We ran HSE06+D3 on ordered Al0.5Ga0.5S (#8) and found that its computed lowest direct bandgap is 2.915 eV and its harmonic mean of the directional hole effective masses is 0.652 m_e.

When Ca3SrNb2O9 (P-3m1) is calculated with GGA-PBEsol, the computed lowest direct bandgap is 3.058 eV.

We ran HSE on Fr8ZrTiTe8 (#38) and found that its computed lowest direct bandgap is 2.607 eV.

We ran WC on Ga2GeTe (110) (#122) (16.8 Å film) (remark: doubtful: the result may owe much to the strain of another method's geometry) and found that its computed lowest direct bandgap is 0.588 eV.

We ran r²SCAN on SrLa2SnO6 (#148) (-4.5% uniaxial strain along [11-20], other dimensions held) and found that its computed lowest direct bandgap is 5.022 eV.

We ran PBEsol+D3(BJ) on Al2O3 (#160) and found that its computed lowest direct bandgap is 4.172 eV. Experimentally, Al2O3 (corundum, R-3c) has a band gap of 9.1 eV (300 K, normal-incidence specular reflectance).

When Cu2CdSnTe4 (#121) is calculated with HSE, the computed lowest direct bandgap is 0.677 eV.

We ran HSE12 on GeGa2O4 (#40) (-2% biaxial strain in the (010) plane) and found that its computed lowest direct bandgap is 5.087 eV.

We ran HSE on AgHS (#40) (remark: doubtful: it relaxed to a cell whose proportions differ from the given one's by over 8%) and found that its computed lowest direct bandgap is 1.911 eV.

When LaSn2BiO6 (#148) is calculated with PBE0@PBE, the computed lowest direct bandgap is 3.071 eV.

We ran DD-PBE0 on HfTiSi2O8 (#21) and found that its computed lowest direct bandgap is 4.761 eV.

We ran LDA on wurtzite AlN (P63mc) (-1.6% biaxial strain in the (11-20) plane) and found that its computed lowest direct bandgap is 4.591 eV. When unstrained AlN (P63mc) is measured, the band gap is 6.0 eV (direct).

We ran PBE0-1/3 on PbZn3Te4 (R3m) and found that its computed lowest direct bandgap is 2.922 eV.

We ran PBE0 on MgAu2F8 (#12) and found that its computed lowest direct bandgap is 4.503 eV.

We ran GGA-PBEsol on C2H8CdI2N4S2 (#14) and found that its computed lowest direct bandgap is 3.204 eV. In experiments on C2H8CdI2N4S2 (P21/c), the optical gap is 3.83 eV (ultraviolet cut-off of the transmission spectrum).

When orthorhombic LaLuO3 (+1% biaxial strain in the (001) plane) is calculated with ωB97X, the computed lowest direct bandgap is 11.38 eV. Experiment gives LaLuO3 (Pnma) an optical gap of 5.6 eV (at an unstated temperature, on a single crystal).